Measured properties

According to lab measurements, Sb2Pt (Pa-3, Z = 4, diffraction) has a unit cell volume of 267.4 Å³.

In the laboratory, Ni3S2 (heazlewoodite, R32, hexagonal axes, Z = 3) shows a unit cell volume of 202.6 Å³.

In the laboratory, PbO2 (rutile, P42/mnm, 6 atoms per cell) shows a unit cell volume of 82.66 Å³.

According to lab measurements, LiCdBO3 (P-6, 18 atoms per cell, diffraction) has a unit cell volume of 194.9 Å³.

In the laboratory, SrMnSn (P4/nmm, 6 atoms per cell, diffraction) shows a unit cell volume of 167.4 Å³.

In the laboratory, K3VO4 (γ, P213, Z = 4, powder, X-ray diffraction) shows a unit cell volume of 572.6 Å³.

In the laboratory, Ba7F12Cl2 (P-6, 21 atoms per cell, single crystal, 294 K, single-crystal X-ray diffraction) shows a unit cell volume of 408.9 Å³.

In the laboratory, TiO2 (anatase, I41/amd, Z = 4, powder, diffraction database) shows a unit cell volume of 136.3 Å³.

In the laboratory, Cs6Re6S15 (R-3c, hexagonal axes, 162 atoms per cell, diffraction) shows a unit cell volume of 4723 Å³.

According to lab measurements, ErVB4 (Pbam, Z = 4, polycrystal, powder X-ray diffraction) has a unit cell volume of 237.4 Å³.

According to lab measurements, LiH8C4ClO2 (P212121, Z = 4, 100 K, diffraction) has a unit cell volume of 628.3 Å³.

In the laboratory, LiPd2Sn (Heusler L21, Fm-3m, 16 atoms per cell, 300 K, powder XRD) shows a unit cell volume of 245.8 Å³.